Calculated properties

r²SCAN gives CaPuO<sub>2</sub>Br in P2<sub>1</sub>/m a DOS effective mass m<sub>d</sub>* of the conduction band of 8.4 m_e, a conduction-band effective DOS at 300 K of 6.1e+20 cm⁻³, an energy of the next same-spin conduction band above the lowest conduction band of 0.32 eV, a valence-band hole effective mass of 35 m_e, an effective hole mass for density of states calculations of 26 m_e and an effective DOS N<sub>v</sub> (T = 300 K) of 3.3e+21 cm⁻³.
HSE06+D3(BJ) gives CdI2-type zirconium(IV) telluride (uniaxially strained by +1% along [11-20]) a cell volume per atom of 28 Å^3/atom.
Boltzmann equation in PET-MAD, on a structure that the potential relaxed and DFT didn't predicts that Cu<sub>2</sub>Pd<sub>3</sub>O<sub>5</sub> in Cccm (temperature: 300) has a relative coherence contribution to the lattice thermal conductivity at 300 K (BTE, machine-learned potential) of 2.13 %, a Γ<sub>4ph</sub>/Γ<sub>total</sub> of heat-carrying modes (300 K, BTE, ML potential) of 8.8 %, a cutoff MFP giving half of the total lattice thermal conductivity at 300 K by the BTE with a machine-learned force field of 98.9 nm, a κ<sub>L</sub> along a at 300 K (MLIP, BTE) of 24.44 W/m·K, a κ<sub>L</sub> along b at 300 K (BTE, MLIP) of 33.78 W/m·K and a MLIP-based BTE lattice thermal conductivity along c at 300 K of 32.02 W/m·K.
r2SCAN+rVV10 predicts that Cu<sub>2</sub>P<sub>8</sub>Se<sub>3</sub>Br<sub>2</sub> in Pbcm has a smallest phosphorus–phosphorus separation d<sub>min</sub> of 2.20 Å, a shortest Cu–P distance of 2.21 Å, a shortest P–Se distance of 2.26 Å and a shortest Cu–Br distance of 2.43 Å.
r2SCAN with spin–orbit coupling predicts that electrons in Mg3NF3 in Pm-3m has a Seebeck coefficient at 900 K and a carrier concentration of 1e+18 cm⁻³ of -522 uV/K, a Seebeck coefficient at 900 K and a carrier concentration of 1e+19 cm⁻³ of -326 uV/K and a Seebeck coefficient at 900 K and a carrier concentration of 1e+20 cm⁻³ of -146 uV/K.
r²SCAN gives Mg<sub>5</sub>Zr<sub>3</sub> in P4/mmm a K<sub>0</sub> of 56 GPa.
PBEsol gives the (001) surface of NaIn2I3 in Immm (7.2 Å film) a surface ionization energy of 5.0 eV.
r2SCAN+U gives CaU(PO<sub>4</sub>)<sub>2</sub> in Pnma a calculated direct band gap of 1.73 eV and a calculated electronic band gap E<sub>g</sub> with SOC included of 1.57 eV.
r²SCAN gives ordered In<sub>0.125</sub>Ga<sub>0.875</sub>N in Cm (absolute temperature 300 K) a κ<sub>L</sub> of 95 W/m·K, a lattice thermal conductivity without isotope scattering of 110 W/m·K, a lattice thermal conductivity at a crystallite size of 100 nm of 26 W/m·K, a lattice heat diffusivity of 38 mm²/s, a C<sub>V</sub>/V of 2.50 MJ/(m³ K) and a mode-heat-capacity-weighted average anharmonic linewidth as a percentage of frequency of 0.22.
In the lab, ZnF2 (P42/mnm) shows a cohesive energy of 244.8 kcal/mol, or 3.539 eV per atom. In the lab, ZnF2 (tetragonal, P42/mnm) shows a density of 4.9 g/cm³. r²SCAN predicts that ZnF2 in Pbcn has an E<sub>hull</sub> of 0.0 meV per atom, a cohesive energy (E<sub>coh</sub>) of 3.66 eV per atom and a calculated density of 5.05 g cm⁻³.
r²SCAN predicts that Hf<sub>2</sub>RuAu<sub>6</sub> in C2/m has an absorption cross section per unit volume of a small sphere in water from 400 to 700 nm of 12 μm²/μm³ and an absorption cross section per unit volume of a small sphere in water from 700 to 1350 nm of 4.7 μm²/μm³.
When AlP (F-43m) is measured, the electronic permittivity is 7.54 and the refractive index is 2.97 (at the band gap energy). HSE06 predicts that zinc-blende aluminum monophosphide in F-43m has an ε<sub>∞</sub> of 7.22, a refractive index n of 2.69, a double refraction of 0.000, a normal-incidence reflectivity from ε<sub>∞</sub> of 0.209 and an electronic dipole polarizability of 6.62 Å³ per formula unit.
r2SCAN+rVV10 predicts that C<sub>4</sub>H<sub>8</sub>Li<sub>2</sub>O<sub>8</sub> in P-1 has a C<sub>24</sub> of -4.3 GPa, a C<sub>25</sub> of 2.1 GPa, a C<sub>26</sub> of 3.6 GPa, a C<sub>34</sub> of 0.9 GPa, a C<sub>35</sub> of -16.9 GPa and a C<sub>36</sub> of -4.9 GPa.
r²SCAN predicts that a self-trapped hole polaron in strontium monoaluminate in P2<sub>1</sub> has a trapping energy of 1.03 eV, an energy level above the valence band maximum of 2.50 eV, a distortion energy E<sub>dist</sub> of 1.47 eV and a hopping energy barrier E<sub>hop</sub> of 0.50 eV.
r²SCAN gives AgZnCr<sub>4</sub>S<sub>8</sub> in F-43m a phonon contribution to the Helmholtz free energy (T = 50 K) of 42 meV per atom, a phonon contribution to the Helmholtz free energy (T = 100 K) of 40 meV per atom, a phonon contribution to the Helmholtz free energy (T = 200 K) of 27 meV per atom, a phonon contribution to the Helmholtz free energy (T = 298 K) of 4 meV per atom, a phonon contribution to the Helmholtz free energy (T = 600 K) of -107 meV per atom and a phonon contribution to the Helmholtz free energy (T = 1000 K) of -313 meV per atom.
In the lab, MgWO4 (P2/c) shows an optical gap of 4.17 eV (at an unstated temperature, by ultraviolet–visible spectroscopy, on a sample made by solid-state reaction). LC-ωPBE predicts that magnesium wolframate in I4<sub>1</sub>/a has a calculated direct gap E<sub>g</sub>,dir of 9.966 eV.
r²SCAN predicts that Sc<sub>3</sub>Ga<sub>5</sub> in Pnma has a plasma frequency anisotropy ω<sub>p</sub>,mid/ω<sub>p</sub>,max along the principal axes of 0.93, a solar absorptivity of a planar surface of 40 %, a light transmittance τ<sub>v</sub> of a layer of thickness 10 nm under daylight illumination of 22 %, a localised surface plasmon Q factor (−ε<sub>1</sub>/ε<sub>2</sub>) for 633 nm light of 0.04, a reflectivity at 633 nm of 57 % and a reflectance difference between polarizations at 633 nm of 9 points.
HSE06 gives BeAsH in Pmc2<sub>1</sub> a calculated direct band gap of 1.83 eV and a calculated electronic band gap E<sub>g</sub> with SOC included of 0.83 eV.
r²SCAN gives CrMn<sub>2</sub>Fe<sub>6</sub> in C2/m a DOS at E<sub>F</sub> of 0.52 per eV per atom.
r²SCAN predicts that ordered K<sub>0.5</sub>Na<sub>1.5</sub>CuP in Pm has an E<sub>hull</sub> of 27 meV per atom, a cohesive energy (E<sub>coh</sub>) of 2.76 eV per atom and a calculated density of 2.91 g cm⁻³.
r2SCAN+rVV10 shifted to the HSE06 gap gives K2Er2NpSe6 in C2/m a refractive index at 589 nm normal to the ab plane of 2.21, a refractive index for 589 nm light polarised at an angle of 12° to the a-axis of 2.49 and a refractive index for 589 nm light polarised at an angle of 12° to the b-axis of 2.49.
r2SCAN+rVV10 gives zirconium dihydride (112) (I4/mmm) deposited on YPo (100) (Fm-3m) a work of separation of 0.944 J/m^2, a shortest nearest-neighbour distance across the interface of 2.28 Å and a ΔΦ (film relative to the substrate) of -0.143 eV.
r2SCAN+U predicts that ZnCo(PO<sub>4</sub>)(OH) in P-1 (absolute temperature 300 K) has a κ<sub>L</sub> of 4.5 W/m·K, a lattice thermal conductivity without isotope scattering of 4.5 W/m·K, a lattice thermal conductivity at a crystallite size of 100 nm of 3.3 W/m·K, a lattice heat diffusivity of 2.0 mm²/s, a C<sub>V</sub>/V of 2.28 MJ/(m³ K) and a mode-heat-capacity-weighted average anharmonic linewidth as a percentage of frequency of 3.3.
r2SCAN shifted to the HSE06 gap gives barium molybdate(VI) in C2/m a refractive index along the b axis at 589 nm of 1.86, a real part of the refractive index for E ∥ a at 589 nm of 1.87 and a refractive index at 589 nm normal to the ab plane of 1.93.
r²SCAN predicts that AgZnF<sub>5</sub> in P-1 has a DOS effective mass m<sub>d</sub>* of the conduction band of 5.6 m_e, a conduction-band effective DOS at 300 K of 3.4e+20 cm⁻³, an energy separation to the next conduction band of 0.20 eV, a valence-band hole effective mass of 2.3 m_e, an effective hole mass for density of states calculations of 4.8 m_e and an effective DOS N<sub>v</sub> (T = 300 K) of 2.6e+20 cm⁻³.
the study of a defect (r2SCAN, against HSE06's band edges) predicts that tellurium replacing silicon in 4H-carborundum has a defect formation energy at mid-gap under the most favorable growth conditions of 5.36 eV and a defect formation energy at mid-gap on the lowest-energy site under the most favorable growth conditions of 5.36 eV.
r²SCAN predicts that ordered CaAuIn<sub>0.5</sub>Ga<sub>1.5</sub> in Cm has a wavelength of the dip in reflectivity of 700 nm and a reflectivity at the dip of 55 %.
r²SCAN predicts that X1 phase yttrium oxyorthosilicate (absolute temperature 300 K) has a frequency ω at which the normalized cumulative κ<sub>L</sub> reaches 50% of 70 cm^-1 and a frequency ω at which the normalized cumulative κ<sub>L</sub> reaches 90% of 264 cm^-1.
r2SCAN+U gives Cs2BaPu3O12 in P-1 a depth of the opposite-spin VBM below the overall VBM of 0.24 eV and an E<sub>CBM</sub>(opposite spin) − E<sub>CBM</sub> of 0.05 eV.
Experiment gives unstrained GeS2 (amorphous) a refractive index of 2.2 (at 589 nm). HSE06+BSE predicts that germanium disulphide in P3<sub>1</sub>21 ((0001) biaxial strain, ε = -0.75%) has a lowest direct exciton binding energy of 0.360 eV, an E<sub>opt</sub> (first bright exciton) of 2.740 eV and a refractive index at 589 nm including excitonic effects of 2.807.
r²SCAN gives TiNiZnAl in F-43m a DOS at E<sub>F</sub> of 0.46 per eV per atom.
r2SCAN+rVV10 predicts that α-zirconium nitride iodide has a ΔH<sub>f</sub> of -1.7 eV per atom.